- VN (space group P63/mmc): DFT-r2SCAN formation energy -1.24 eV per atom [measured: VN (Fm-3m): formation enthalpy = -52 kcal/mol (298 K)]
- KSbP2Se6 (space group P21): r2SCAN+rVV10 volume 27.4 Å³ per atom [measured: volume = 27.52 Å³/atom (diffraction)]